First-principles data

At the EAM (force field) level, TiPt4Cu in F-43m (remark: without LO-TO splitting) shows a highest-frequency Γ mode without LO–TO splitting of 227 cm⁻¹.
At the r2SCAN+U level, orthorhombic yttrium manganite (remark: without LO-TO splitting) shows a highest-frequency Γ mode without LO–TO splitting of 626 cm⁻¹. In the lab, YMnO3 (Pnma) shows a highest zone-centre phonon of 617.3 cm⁻¹ (powder, polarized micro-Raman at room temperature).
At the r²SCAN level, T′-neodymium cuprate in I4/mmm (remark: without LO-TO splitting) shows a highest-frequency Γ mode without LO–TO splitting of 513 cm⁻¹. Experiment gives it a highest zone-centre phonon of 511 cm⁻¹ (tetragonal T' structure, single crystal, infrared reflectivity).
According to PBEsol, BaCaNi4Ge2 in P-6m2 (remark: without LO-TO splitting) has a highest-frequency Γ mode without LO–TO splitting of 272 cm⁻¹.
According to rVV10, C8H12O4 in P-1 (at 4 GPa) (remark: without LO-TO splitting) has a highest-frequency Γ mode without LO–TO splitting of 3450 cm⁻¹.
At the HSE06 level, Lu6AlGaN2 in Fm-3m (remark: without LO-TO splitting) shows a highest-frequency Γ mode without LO–TO splitting of 461 cm⁻¹.
At the PBEsol level, MnFeCoNi in I-4m2 (remark: without LO-TO splitting) shows a highest-frequency Γ mode without LO–TO splitting of 300 cm⁻¹.
According to r²SCAN, NaLaMgWO6 in C2/m (remark: has imaginary modes; without LO-TO splitting) has a highest-frequency Γ mode without LO–TO splitting of 879 cm⁻¹.
According to PBEsol, MgCd2S3 in P3m1 (-1% biaxial strain in the (0001) plane) (remark: without LO-TO splitting) has a highest-frequency Γ mode without LO–TO splitting of 373 cm⁻¹.
According to SOGGA, ordered Sn0.5Ge0.5 in Imm2 (remark: without LO-TO splitting) has a highest-frequency Γ mode without LO–TO splitting of 250 cm⁻¹.
According to r²SCAN, alpha-indium iodate (remark: without LO-TO splitting) has a highest-frequency Γ mode without LO–TO splitting of 841 cm⁻¹.
At the PBEsol level, Ga6NP4As in P3m1 (remark: without LO-TO splitting) shows a highest-frequency Γ mode without LO–TO splitting of 567 cm⁻¹.
According to HSE06, RaCu2Cl6 in Immm (remark: doubtful: it relaxed to a cell whose proportions differ from the given one's by over 8%; without LO-TO splitting) has a highest-frequency Γ mode without LO–TO splitting of 365 cm⁻¹.
According to PET-OMat-S (machine-learned potential), LaIrRh in Imma (remark: without LO-TO splitting) has a highest-frequency Γ mode without LO–TO splitting of 209 cm⁻¹.
At the PET-OMAD-S (machine-learned potential) level, In2B2PAs3 in Cm (remark: without LO-TO splitting) shows a highest-frequency Γ mode without LO–TO splitting of 604 cm⁻¹.
According to PBEsol, Zr3Ti3Ge2P in P-62m (remark: without LO-TO splitting) has a highest-frequency Γ mode without LO–TO splitting of 422 cm⁻¹.
According to r²SCAN, Au7Cu in Fmmm (remark: without LO-TO splitting) has a highest-frequency Γ mode without LO–TO splitting of 149 cm⁻¹.
At the r2SCAN+U+rVV10 level, Cs2CoI4 in Pnma (remark: without LO-TO splitting) shows a highest-frequency Γ mode without LO–TO splitting of 213 cm⁻¹.
According to WC, CsInS2 in I-4m2 (remark: without LO-TO splitting) has a highest-frequency Γ mode without LO–TO splitting of 290 cm⁻¹.
According to r2SCAN+rVV10, Sr2CaSe3 in P-3m1 (remark: without LO-TO splitting) has a highest-frequency Γ mode without LO–TO splitting of 235 cm⁻¹.
At the r²SCAN level, Fe2BC3 in Fmm2 (remark: doubtful; without LO-TO splitting) shows a highest-frequency Γ mode without LO–TO splitting of 1266 cm⁻¹.
At the MACE-MPA-0 (machine-learned potential) level, SrGeS3 in Pm-3m (remark: without LO-TO splitting) shows a highest-frequency Γ mode without LO–TO splitting of 163 cm⁻¹.
According to LDA, B2 cobalt aluminide (+3% biaxial strain in the (111) plane) (remark: without LO-TO splitting) has a highest-frequency Γ mode without LO–TO splitting of 365 cm⁻¹.
According to r2SCANh, KTiOF3 in Ama2 (remark: without LO-TO splitting) has a highest-frequency Γ mode without LO–TO splitting of 773 cm⁻¹.